Simulation summary

According to GGA-PBE, TaIrSb (tantalum iridium antimonide) [Pnma, no. 62] has a calculated band-gap energy of 0.00 eV.
According to r²SCAN, intermetallic La2HgBi4 [P-4m2, no. 115] has a calculated band-gap energy of 0.00 eV.
At the TASK level, KGaF4 [I-42m] shows a calculated band-gap energy of 8.73 eV.
At the GGA-PBE level, ScPb3Se4 (scandium lead selenide) [Pm-3m, no. 221] shows a calculated band-gap energy of 0.00 eV.
At the HSE level, Cs2NaI (cesium sodium iodide) [R-3m, no. 166] shows a calculated band-gap energy of 0.00 eV.
At the HSE level, Cu3AgP8 (copper silver phosphide) [P-1, no. 2] shows a calculated band-gap energy of 1.45 eV.
According to r²SCAN, magnesium silicide [Fm-3m, no. 225] (-1.5% biaxial strain parallel to (001)) has a calculated band-gap energy of 0.35 eV. Measurements on unstrained Mg2Si (antifluorite, Fm-3m) find a band gap of 0.77 eV (0 K, indirect).
According to PBE0, antiperovskite Sr3NSb [Pm-3m] has a calculated band-gap energy of 1.63 eV. Experiment gives it an optical gap of 1.15 eV (at an unstated temperature, by diffuse reflectance, on a powder).